Simulation summary

With r2SCAN, we obtain for Tc2Zr [#227] a cell volume per atom of 17 Å^3/atom. When Tc2Zr (P63/mmc) is measured, the volume is 17.01 Å³/atom (diffraction).
Calculations on Cr5B3 [#140] with r2SCAN yield a cell volume per atom of 9 Å^3/atom. Measurements on it find a volume of 9.18 Å³/atom (diffraction).
With r2SCAN, we obtain for Hf3Ni20B6 [Fm-3m] a cell volume per atom of 10 Å^3/atom.
With r2SCAN, we obtain for Mg3CaSi3O10 [#2] a cell volume per atom of 11 Å^3/atom.
With AM05, we obtain for TiZrCSe [#160] a cell volume per atom of 14 Å^3/atom.
Calculations on SnPb4Se3Te2 [#107] ((001) biaxial strain, ε = +2%) with PET-OMAD-S (machine-learned potential) yield a cell volume per atom of 31 Å^3/atom.
Calculations on CuRhZr4 [#123] with r2SCAN yield a cell volume per atom of 19 Å^3/atom.
With r2SCAN, we obtain for Ag2Ni2CoRh [#8] (remark: doubtful: it relaxed to a cell whose proportions differ from the given one's by over 8%) a cell volume per atom of 14 Å^3/atom.
With LDA, we obtain for SnFeRuZr [#216] (+2.4% uniaxial strain parallel to [110]) a cell volume per atom of 15 Å^3/atom.
Calculations on SnAu3In [#59] with PBEsol yield a cell volume per atom of 21 Å^3/atom.
With r2SCAN, we obtain for Ti8Mo8C16H [#187] (NSP calculation) a cell volume per atom of 10 Å^3/atom.
With r²SCAN+rVV10, we obtain for Pb3CdZn2O12H6 [#30] a cell volume per atom of 10 Å^3/atom.
With r2SCAN, we obtain for In4TlI4Br [#71] a cell volume per atom of 41 Å^3/atom.
With r²SCAN+U, we obtain for Cu5O4 [#127] a cell volume per atom of 11 Å^3/atom.
With PET-OMat-S+D3(BJ) (machine-learned potential), we obtain for NaYSe2 [#164] a cell volume per atom of 25 Å^3/atom.
With r2SCAN, we obtain for Cu2IrSc3 [#164] a cell volume per atom of 17 Å^3/atom.